Within revPBE, orthorhombic chrome carbide is found to have a G_iso of 166 GPa, a Young's modulus (isotropic average) of 422 GPa, an isotropic Poisson ratio ν of 0.272, a c11 of 470 GPa, a c12 of 211 GPa and a c13 of 222 GPa. In experiments on it, the shear modulus is 182 GPa (polycrystal, ultrasonic interferometry), the Young's modulus is 400 GPa (orthorhombic, approximate value) and the Poisson's ratio is 0.28.
Within r²SCAN+D3, Cr₂GaC (chromium gallium carbide) in P6₃/mmc, no. 194 is found to have a G_iso of 98.0 GPa, a Young's modulus (isotropic average) of 241 GPa, an isotropic Poisson ratio ν of 0.229, a c11 of 269 GPa, a c12 of 96.6 GPa and a c13 of 77.7 GPa.
Within BEEF-vdW, Ca₂N (dicalcium nitride) in R-3m, no. 166 is found to have a G_iso of 15.1 GPa, a Young's modulus (isotropic average) of 39.6 GPa, an isotropic Poisson ratio ν of 0.309, a c11 of 99.1 GPa, a c12 of 27.7 GPa and a c13 of 5.7 GPa.
cubic Laves phase lanthanum dialuminide in Fd-3m, no. 227 was studied in r²SCAN+rVV10, where its G_iso equals 49.2 GPa, its Young's modulus (isotropic average) equals 120 GPa, its isotropic Poisson ratio ν equals 0.220, its c11 equals 150 GPa, its c12 equals 32.3 GPa and its c13 equals 32.3 GPa. When it is measured, the C11 is 144 GPa.
Within r²SCAN+D4, MnP-type cobalt monophosphide is found to have a G_iso of 122 GPa, a Young's modulus (isotropic average) of 305 GPa, an isotropic Poisson ratio ν of 0.253, a c11 of 393 GPa, a c12 of 131 GPa and a c13 of 118 GPa.
GdAl₂ in Fd-3m, no. 227 was studied in r²SCAN0, where its G_iso equals 69.0 GPa, its Young's modulus (isotropic average) equals 162 GPa, its isotropic Poisson ratio ν equals 0.174, its c11 equals 186 GPa, its c12 equals 31.3 GPa and its c13 equals 31.3 GPa. When it is measured, the C11 is 161 GPa and the C12 is 34.92 GPa (4 K, measured elastic constants).
Within vdW-DF-cx, hcp Hf in P63/mmc is found to have a G_iso of 56.6 GPa, a Young's modulus (isotropic average) of 146 GPa, an isotropic Poisson ratio ν of 0.289, a c11 of 191 GPa, a c12 of 75.3 GPa and a c13 of 74.8 GPa. Experimentally, Hf (P63/mmc) has a shear modulus of 56 GPa (hcp, polycrystal, 298 K), a Young's modulus of 142.9 GPa (single crystal, Hill average of measured single-crystal constants), a Poisson's ratio of 0.3 (97.0 wt% Hf, 2.8 wt% Zr), a C11 of 181.1 GPa (single crystal, 298 K), a C12 of 77 GPa (hexagonal, single crystal, 298 K) and a C13 of 65.5 GPa (single crystal).
Within r²SCANh, CsSCN in Pnma is found to have a G_iso of 4.98 GPa, a Young's modulus (isotropic average) of 13.3 GPa, an isotropic Poisson ratio ν of 0.334, a c11 of 19.4 GPa, a c12 of 6.8 GPa and a c13 of 14.3 GPa.
Within r²SCAN, chalcopyrite AgGaSe2 in I-42d is found to have a G_iso of 17.4 GPa, a Young's modulus (isotropic average) of 47.4 GPa, an isotropic Poisson ratio ν of 0.363, a c11 of 76.6 GPa, a c12 of 49.6 GPa and a c13 of 50.0 GPa. When it is measured, the C11 is 80.1 GPa (inelastic neutron scattering), the C12 is 51.6 GPa (inelastic neutron scattering) and the C13 is 52.6 GPa (inelastic neutron scattering).
cubic sodium chlorate was studied in r²SCANh, where its G_iso equals 16.0 GPa, its Young's modulus (isotropic average) equals 41.1 GPa, its isotropic Poisson ratio ν equals 0.280, its c11 equals 59.6 GPa, its c12 equals 17.0 GPa and its c13 equals 17.0 GPa. Measurements on NaClO3 (P213) find a shear modulus of 13.8 GPa (cubic, 298 K, Hill average of single-crystal constants, ultrasonic pulse), a Poisson's ratio of 0.277 (cubic, 298 K, Hill average of single-crystal constants, resonance), a C11 of 49.9 GPa (single crystal, 293 K, ultrasonic) and a C12 of 14.2 GPa (cubic, single crystal, 298 K).
YAB (yttrium aluminum borate) in R32, no. 155 was studied in DFT-LDA, where its G_iso equals 86.4 GPa, its Young's modulus (isotropic average) equals 228 GPa, its isotropic Poisson ratio ν equals 0.319, its c11 equals 419 GPa, its c12 equals 222 GPa and its c13 equals 107 GPa. When it is measured, the C11 is 404.7 GPa (295 K, ultrasonic pulse-echo), the C12 is 211.4 GPa (295 K, ultrasonic pulse-echo) and the C13 is 97.5 GPa (295 K, ultrasonic pulse-echo).